Computed values

| crystal | symmetry | case | theory | result | experiment |
|---|---|---|---|---|---|
| MnFe₁₁Pt₂Pd₂ | Amm2 | -0.8% biaxial strain in the (100) plane | DFT-PBEsol | lattice parameter a 3.850 Å; b lattice parameter 14.79 Å; c 6.973 Å; calculated density 10.64 g cm⁻³; mean nearest-neighbour distance 2.518 Å; minimum first-shell coordination distance d_min of Pd 2.534 Å | - |
| Ca₃SiO | Imma | - | DFT (r2SCAN) | lattice parameter a 6.651 Å; b lattice parameter 9.409 Å; c 6.676 Å; calculated density 2.613 g cm⁻³; mean nearest-neighbour distance 2.509 Å; mean separation ⟨d⟩ between oxygen and its 6 closest neighbors 2.364 Å | a = 6.67, b = 9.43, c = 6.67 Å (powder X-ray diffraction, on the paper's own axes) |
| AuAg3In2 | Amm2 | - | DFT (r2SCAN) | lattice parameter a 4.295 Å; b lattice parameter 4.271 Å; c 12.40 Å; calculated density 10.96 g cm⁻³; mean nearest-neighbour distance 2.907 Å | - |
| IrN₂ | P2₁/c | S dopant on a N site (S_N) (site 1 of 2), 1 in 32 | DFT (r2SCAN) | lattice parameter a 4.867 Å; b lattice parameter 4.922 Å; c 4.911 Å; average distance from the impurity site to its closest neighbour 1.627 Å; relative change in volume per atom 2.033 % | - |
| zinc-blende HgSe | F4̄3m | - | revPBE+D3 | lattice parameter a 6.149 Å | a = 6.08 Å |
| Bi₂O₃ | P31c | -1.2% biaxial strain in the (0001) plane | DFT-PBEsol | lattice parameter a 7.589 Å; c 6.017 Å; calculated density 10.31 g cm⁻³; mean nearest-neighbour distance 2.160 Å; minimum first-shell coordination distance d_min of Bi 2.158 Å; maximum distance from Bi to its first-shell neighbors 2.467 Å | unstrained Bi2O3 (α (bismite), P21/c): density 9.371 g/cm³ (298 K, X-ray density) |
| Mo₅Ge₃ | I4/mcm | at 4 GPa | DFT (r2SCAN) | lattice parameter a 9.803 Å; c 4.932 Å; calculated density 9.777 g cm⁻³; mean nearest-neighbour distance 2.542 Å; mean bond length between the Ge site and its 10 nearest neighbours 2.668 Å | Mo5Ge3 (W5Si3 type, I4/mcm) at ambient pressure: a = 9.837, c = 4.973 Å |
| C₁₈H₄Cl₄N₄S₄ | P1̄ | at 1 GPa | HSE06+D3 | lattice parameter a 5.996 Å; b lattice parameter 7.645 Å; c 10.23 Å; calculated density 2.020 g cm⁻³; mean nearest-neighbour distance 1.364 Å; minimum first-shell coordination distance d_min of Cl 1.703 Å | C18H4Cl4N4S4 (P-1): a = 6.1, b = 7.63, c = 10.25 Å (single crystal, single-crystal X-ray diffraction, on the paper's own axes) |